Calculated properties

| Crystal | Space group | System | Theory | Result | expt. |
|---|---|---|---|---|---|
| Cd3Te2Se | Cc | 300 K | r2SCAN+rVV10 | lattice component of thermal conductivity (κl) 3.4 W/m·K; isotopically pure lattice thermal conductivity 3.4 W/m·K; lattice thermal conductivity of a polycrystal with 100 nm grains 1.6 W/m·K; thermal diffusivity of the lattice 2.8 mm²/s; isochoric heat capacity per unit volume 1.24 MJ/(m³ K); heat-capacity-weighted anharmonic phonon linewidth as a percentage of frequency 3.5 | - |
| Mg2BiNa3O6 | C2/m | 300 K | r2SCAN | lattice component of thermal conductivity (κl) 6.1 W/m·K; isotopically pure lattice thermal conductivity 6.1 W/m·K; lattice thermal conductivity of a polycrystal with 100 nm grains 4.2 W/m·K; thermal diffusivity of the lattice 2.1 mm²/s; isochoric heat capacity per unit volume 2.91 MJ/(m³ K); heat-capacity-weighted anharmonic phonon linewidth as a percentage of frequency 1.5 | - |
| AgInTe2 | I-42d | at 300 K | r2SCAN+rVV10 | lattice component of thermal conductivity (κl) 1.6 W/m·K; isotopically pure lattice thermal conductivity 1.6 W/m·K; lattice thermal conductivity of a polycrystal with 100 nm grains 0.90 W/m·K; thermal diffusivity of the lattice 1.3 mm²/s; isochoric heat capacity per unit volume 1.21 MJ/(m³ K); heat-capacity-weighted anharmonic phonon linewidth as a percentage of frequency 5.0 | thermal conductivity 1.55 W/(m K) (chalcopyrite) |
| CaTiTeO6 | P-31c | at 300 K | r2SCAN | lattice component of thermal conductivity (κl) 7.1 W/m·K; isotopically pure lattice thermal conductivity 7.1 W/m·K; lattice thermal conductivity of a polycrystal with 100 nm grains 4.9 W/m·K; thermal diffusivity of the lattice 3.0 mm²/s; isochoric heat capacity per unit volume 2.37 MJ/(m³ K); heat-capacity-weighted anharmonic phonon linewidth as a percentage of frequency 1.7 | - |
| monoclinic MnSb2S4 | - | 300 K | r2SCAN+rVV10 | b-axis lattice thermal conductivity 3.6 W/m·K | - |
| cobalt monogermanide | Pnma | 600 K | r2SCAN | lattice contribution to the thermal conductivity parallel to a 9.6 W/m·K; b-axis lattice thermal conductivity 6.9 W/m·K; LTC along the c-axis 6.9 W/m·K | - |
| dimagnesium silicate | P-3m1 | 300 K | r2SCAN | lattice contribution to the thermal conductivity parallel to a 6.4 W/m·K; b-axis lattice thermal conductivity 6.4 W/m·K; LTC along the c-axis 15 W/m·K | Mg2SiO4 (forsterite, Pnma): thermal conductivity 3.35 W/(m K) (298 K, substrate ceramic), thermal conductivity 3.3 W/(m K) (ceramic) |
| Ca2BaF6 | C2/m | 300 K | r2SCAN | lattice component of thermal conductivity (κl) 1.7 W/m·K; isotopically pure lattice thermal conductivity 1.7 W/m·K; lattice thermal conductivity of a polycrystal with 100 nm grains 1.4 W/m·K; thermal diffusivity of the lattice 0.87 mm²/s; isochoric heat capacity per unit volume 1.92 MJ/(m³ K); heat-capacity-weighted anharmonic phonon linewidth as a percentage of frequency 7.9 | - |
| pyrite-type magnesium dioxide | - | 600 K | r2SCAN | lattice component of thermal conductivity (κl) 18 W/m·K; isotopically pure lattice thermal conductivity 18 W/m·K; lattice thermal conductivity of a polycrystal with 100 nm grains 14 W/m·K; thermal diffusivity of the lattice 4.5 mm²/s; isochoric heat capacity per unit volume 3.99 MJ/(m³ K); heat-capacity-weighted anharmonic phonon linewidth as a percentage of frequency 2.6 | - |
| CaTi2O5 | Pmmn | at 300 K | r2SCAN | lattice component of thermal conductivity (κl) 6.0 W/m·K; isotopically pure lattice thermal conductivity 6.0 W/m·K; lattice thermal conductivity of a polycrystal with 100 nm grains 4.9 W/m·K; thermal diffusivity of the lattice 2.5 mm²/s; isochoric heat capacity per unit volume 2.40 MJ/(m³ K); heat-capacity-weighted anharmonic phonon linewidth as a percentage of frequency 1.8 | - |
| CrFe3Zn2O8 | R-3m | 300 K | r2SCAN+U | lattice component of thermal conductivity (κl) 22 W/m·K; isotopically pure lattice thermal conductivity 22 W/m·K; lattice thermal conductivity of a polycrystal with 100 nm grains 9.0 W/m·K; thermal diffusivity of the lattice 7.4 mm²/s; isochoric heat capacity per unit volume 2.98 MJ/(m³ K); heat-capacity-weighted anharmonic phonon linewidth as a percentage of frequency 1.4 | - |
| moissanite-6H (carborundum) | - | 600 K | r2SCAN | lattice component of thermal conductivity (κl) 140 W/m·K; isotopically pure lattice thermal conductivity 150 W/m·K; lattice thermal conductivity of a polycrystal with 100 nm grains 60 W/m·K; thermal diffusivity of the lattice 42 mm²/s; isochoric heat capacity per unit volume 3.33 MJ/(m³ K); heat-capacity-weighted anharmonic phonon linewidth as a percentage of frequency 0.36 | - |
| orthorhombic lanthanum disulphide | - | 600 K | r2SCAN | lattice contribution to the thermal conductivity parallel to a 1.6 W/m·K; b-axis lattice thermal conductivity 1.4 W/m·K; LTC along the c-axis 1.5 W/m·K | - |
| FeSe2 | Pa-3 | at 300 K | r2SCAN | lattice component of thermal conductivity (κl) 20 W/m·K; isotopically pure lattice thermal conductivity 24 W/m·K; lattice thermal conductivity of a polycrystal with 100 nm grains 13 W/m·K; thermal diffusivity of the lattice 8.3 mm²/s; isochoric heat capacity per unit volume 2.35 MJ/(m³ K); heat-capacity-weighted anharmonic phonon linewidth as a percentage of frequency 0.25 | FeSe2 (Pnnm): thermal conductivity 7.96 W/(m K) (polycrystal, 99.7% dense, 300 K, less the electrons' part, laser flash) |
| BiAgY4S8 | R3m | 600 K | r2SCAN+rVV10 | lattice contribution to the thermal conductivity parallel to a 0.93 W/m·K; b-axis lattice thermal conductivity 0.93 W/m·K; LTC along the c-axis 0.90 W/m·K | - |
| Al4SiO8 | C2/m | at 600 K | r2SCAN | lattice contribution to the thermal conductivity parallel to a 7.7 W/m·K; b-axis lattice thermal conductivity 18 W/m·K; LTC along the c-axis 9.9 W/m·K | - |
| RbScO2 | R-3m | at 600 K | r2SCAN | lattice contribution to the thermal conductivity parallel to a 4.6 W/m·K; b-axis lattice thermal conductivity 4.6 W/m·K; LTC along the c-axis 2.9 W/m·K | - |
| BaYAgTe2Se | Cmcm | at 300 K | r2SCAN+rVV10 | lattice contribution to the thermal conductivity parallel to a 2.3 W/m·K; b-axis lattice thermal conductivity 1.4 W/m·K; LTC along the c-axis 1.7 W/m·K | - |
| HoNaSe2 | R-3m | 600 K | r2SCAN+rVV10 | lattice component of thermal conductivity (κl) 1.8 W/m·K; isotopically pure lattice thermal conductivity 1.8 W/m·K; lattice thermal conductivity of a polycrystal with 100 nm grains 1.6 W/m·K; thermal diffusivity of the lattice 1.1 mm²/s; isochoric heat capacity per unit volume 1.66 MJ/(m³ K); heat-capacity-weighted anharmonic phonon linewidth as a percentage of frequency 4.4 | - |
| rhombohedral tetraaluminium tricarbide | - | 600 K | r2SCAN | lattice component of thermal conductivity (κl) 13 W/m·K; isotopically pure lattice thermal conductivity 13 W/m·K; lattice thermal conductivity of a polycrystal with 100 nm grains 9.6 W/m·K; thermal diffusivity of the lattice 4.0 mm²/s; isochoric heat capacity per unit volume 3.20 MJ/(m³ K); heat-capacity-weighted anharmonic phonon linewidth as a percentage of frequency 2.6 | - |
| LaInTeO6 | P-31c | at 600 K | r2SCAN | lattice contribution to the thermal conductivity parallel to a 3.2 W/m·K; b-axis lattice thermal conductivity 3.2 W/m·K; LTC along the c-axis 2.5 W/m·K | - |
| yttrium sesquioxide | R-3c | 600 K | r2SCAN | lattice contribution to the thermal conductivity parallel to a 6.3 W/m·K; b-axis lattice thermal conductivity 6.3 W/m·K; LTC along the c-axis 5.8 W/m·K | - |
| MnPt3Se8 | R-3m | at 300 K | r2SCAN+rVV10 | lattice component of thermal conductivity (κl) 24 W/m·K; isotopically pure lattice thermal conductivity 25 W/m·K; lattice thermal conductivity of a polycrystal with 100 nm grains 9.8 W/m·K; thermal diffusivity of the lattice 14 mm²/s; isochoric heat capacity per unit volume 1.74 MJ/(m³ K); heat-capacity-weighted anharmonic phonon linewidth as a percentage of frequency 0.34 | - |
| Bi2MgBa2 | Cmc21 | 300 K | r2SCAN+rVV10 | lattice contribution to the thermal conductivity parallel to a 2.1 W/m·K; b-axis lattice thermal conductivity 1.1 W/m·K; LTC along the c-axis 1.3 W/m·K | - |